Calculations on Ba<sub>2</sub>MnZrS<sub>5</sub> (Cmc2<sub>1</sub>, No. 36) with r²SCAN yield a Neel temperature of 35 K, a mean field temperature of 205 K, a Curie Weiss temperature of -205 K, a magnon bandwidth of 22 meV and a fastest magnon speed of 13 km/s.
Calculations on TiCuSi (P-62m) with r²SCAN yield a Neel temperature of 403 K, a mean field temperature of 492 K, a Curie Weiss temperature of 152 K, a magnon bandwidth of 399 meV and a fastest magnon speed of 85 km/s.
Calculations on Cu<sub>3</sub>Mn<sub>2</sub>O<sub>8</sub> (P-1, No. 2) with r²SCAN yield a Neel temperature of 197 K, a mean field temperature of 346 K, a Curie Weiss temperature of -255 K and a magnon bandwidth of 275 meV.
With r2SCAN+U, we obtain for NiCoFeF6 (P42nm) a Neel temperature of 50 K, a mean field temperature of 69 K, a Curie Weiss temperature of -60 K, a magnon bandwidth of 19 meV, a fastest magnon speed of 3.4 km/s and a slowest magnon speed of 2.3 km/s.
Calculations on Gd<sub>4</sub>N<sub>2</sub>S<sub>3</sub> (C2/m, No. 12) with r²SCAN yield a Neel temperature of 7.9 K, a mean field temperature of 14 K and a Curie Weiss temperature of -22 K.
Calculations on NaReH2Cl8 (P-1) with r2SCAN+rVV10 yield a Neel temperature of 44 K, a mean field temperature of 70 K, a Curie Weiss temperature of 64 K, a magnon bandwidth of 28 meV, a fastest magnon speed of 2.7 km/s and a slowest magnon speed of 0.85 km/s.
With r²SCAN, we obtain for Zr<sub>2</sub>FeRu (P4/mmm, No. 123) a Neel temperature of 462 K, a mean field temperature of 617 K, a Curie Weiss temperature of 537 K and a slowest magnon speed of 13 km/s.
With r²SCAN, we obtain for La<sub>3</sub>OsO<sub>7</sub> (Cmcm, No. 63) a Neel temperature of 46 K, a mean field temperature of 238 K and a Curie Weiss temperature of -218 K. When it is measured, the Néel temperature is 45 K (by magnetisation, on a polycrystal).
Calculations on FeRuP (P4/nmm) with r²SCAN yield a Neel temperature of 1370 K, a mean field temperature of 2350 K, a Curie Weiss temperature of 2070 K and a magnon bandwidth of 826 meV.
With r2SCAN+rVV10, we obtain for MgMnSb2S4Br2 (C2/m) a Neel temperature of 34 K, a mean field temperature of 63 K, a Curie Weiss temperature of -49 K, a magnon bandwidth of 9.6 meV and a fastest magnon speed of 5.5 km/s.
With r2SCAN+U, we obtain for Co<sub>2</sub>As<sub>2</sub>O<sub>7</sub> (P-1, No. 2) a Neel temperature of 12 K, a mean field temperature of 31 K, a Curie Weiss temperature of -31 K, a magnon bandwidth of 5.8 meV, a fastest magnon speed of 2.2 km/s and a slowest magnon speed of 0.70 km/s.
Calculations on ZnNiF5 (C2/c) with r2SCAN+U yield a Neel temperature of 43 K, a mean field temperature of 105 K, a Curie Weiss temperature of -90 K, a magnon bandwidth of 56 meV, a fastest magnon speed of 28 km/s and a slowest magnon speed of 8.3 km/s.
With r²SCAN, we obtain for K3PtO2 (Pnnm) a Neel temperature of 1.8 K, a mean field temperature of 4.6 K, a Curie Weiss temperature of 1.7 K, a magnon bandwidth of 4.0 meV and a fastest magnon speed of 0.88 km/s.
Calculations on Ba<sub>3</sub>Fe<sub>2</sub>HfO<sub>8</sub> (P-3m1, No. 164) with r2SCAN+U yield a Neel temperature of 35 K, a mean field temperature of 48 K, a Curie Weiss temperature of -75 K, a magnon bandwidth of 5.2 meV, a fastest magnon speed of 3.0 km/s and a slowest magnon speed of 2.4 km/s.
With r2SCAN+U, we obtain for TlMnCl<sub>3</sub> (Pnma, No. 62) a Neel temperature of 88 K, a mean field temperature of 128 K, a Curie Weiss temperature of -155 K, a magnon bandwidth of 13 meV and a fastest magnon speed of 5.9 km/s. Experiment gives TlMnCl3 (phase not stated) a Néel temperature of 115 K (EPR) and a Curie-Weiss temperature of -259 K.
With r2SCAN+U, we obtain for RbFePaO5 (C2/c) a Neel temperature of 34 K, a mean field temperature of 59 K, a Curie Weiss temperature of 25 K, a magnon bandwidth of 13 meV, a fastest magnon speed of 2.2 km/s and a slowest magnon speed of 1.0 km/s.
With r2SCAN+U, we obtain for BiCoPaO<sub>5</sub> (C2/c, No. 15) a Neel temperature of 3.4 K, a mean field temperature of 6.7 K, a Curie Weiss temperature of -2.6 K, a magnon bandwidth of 1.5 meV, a fastest magnon speed of 0.57 km/s and a slowest magnon speed of 0.18 km/s.